Simulation summary

crystal, functional, volume [Å³ per atom], measured
zinc-blende cadmium telluride, RPBE, 37.4, volume = 34.01 Å³/atom (diffraction)